First-principles data

TiRuIrIn (P42/mmc); DFT (r2SCAN); magnetic moment 0.00 μB/atom
HfTaB4 (Pmmm); LAK; computed band gap 0.00 eV
stishovite (SiO2) (P42/mnm); PET-OMAD-S (machine-learned potential); elastic constant C44 236.2 GPa; Poisson's ratio (Hill average) 0.208; longitudinal speed of sound in a polycrystal 11.43 km/s; transverse speed of sound in a polycrystal 6.936 km/s; elastic Debye temperature 1147 K [lab value: C44 = 252 GPa (stishovite (rutile structure), 298 K), Poisson's ratio = 0.217 (stishovite), longitudinal speed of sound = 11.7 km/s (stishovite, 298 K, isotropic average from elastic moduli), transverse speed of sound = 7.174 km/s (polycrystal, ultrasonic), Debye temperature = 1183 K (single crystal, from elastic constants, mean sound speed from measured single-crystal elastic constants)]
Fe4 Hf1 Si2 (P4_2/mnm); DFT (PBE); volume 12.7 Å³/atom
Co1 Ta1 Te2 (P2_1/c); r2SCAN+rVV10; largest atomic moment 1.05 μB; magnetisation 0.00 T; size of the spin polarisation at Fermi level 0.0 %; lead of parallel spins over the best other order -21 meV per magnetic atom
Ta2VB6 (R-3m); PET-MAD-S 1.6 (machine-learned potential); volume 8.7 Å³/atom
zinc-blende AlAs, (110) biaxial strain, ε = -2.4%; GFN1-xTB (tight binding); volume 21.1 Å³/atom [lab value: unstrained AlAs (F-43m): volume = 22.67 Å³/atom (diffraction)]
Hg2SCN (Cm); r2SCAN+D4; magnetic moment 0.00 μB/atom
Al8 Cu4 Gd1 (I4/mmm); DFT (r2SCAN); computed band gap 0.00 eV
F6 Pb4 S1 (P-43m); DFT (r2SCAN); density 7.44 g/cm³; energy above competing phases 96 meV/atom; cohesive energy 3.89 eV/atom
AuBi3 (P4/mmm), at 3 GPa; DFT (PBEsol); change in volume -4.642 %
Cl6 Cs2 Se1 (Fm-3m); r2SCAN+rVV10; density 3.48 g/cm³; energy above competing phases -120 meV/atom; cohesive energy 2.80 eV/atom
zinc-blende CdS, under an applied pressure of 0.5 GPa; DFT (PBEsol) (remark: without LO-TO splitting); highest zone-center phonon 238 cm-1 [lab value: CdS (F-43m): highest zone-centre phonon = 246 cm⁻¹ (film, 4.1 nm, 100 K, in situ resonant Raman)]
ScHf2Ta2N4 (R-3m); DFT (r2SCAN); shear modulus 102.6 GPa; Young's modulus 273 GPa
Ca3NSb (Pm-3m); DFT (LDA) (remark: without LO-TO splitting); highest zone-center phonon 329 cm-1
NaLiHg2As2 (P-3m1); DFT (r2SCAN); formation energy -0.31 eV/atom
Al1 Ga1 In1 N3 (Cm), neutral N vacancy (next to 1 Ga and 3 In), 36-site supercell, all Δμ = 0 relative to the elemental phases; DFT (PBE); formation energy 1.39 eV
B1 PbS; r2SCAN+rVV10 (remark: without LO-TO splitting); highest zone-center phonon 61 cm-1 [lab value: highest zone-centre phonon = 65 cm⁻¹ (at 300 K)]
Ag1 Bi1 Se2 (Pnma); hybrid DFT (HSE06); computed band gap 1.34 eV [lab value: Ag1 Bi1 Se2 (P-3m1): band gap = 0.6 eV (at an unstated temperature)]
Cs3 I1 O3 Pb1 (P6_3/m); hybrid DFT (HSE06); computed band gap 3.26 eV
LuIr2 (Fd-3m); DFT (PBE); bulk modulus 208 GPa
B2 Be1 O8 Sn4 (P-4); DFT (r2SCAN); computed Kane energy of the transition across the least direct gap 2.79 eV
B2 Pt3 Tc2 (P-3m1); DFT (PBEsol); magnetic moment 0.00 μB/atom
KMn4As3 (P4/mmm); DFT (r2SCAN); formation energy -0.57 eV/atom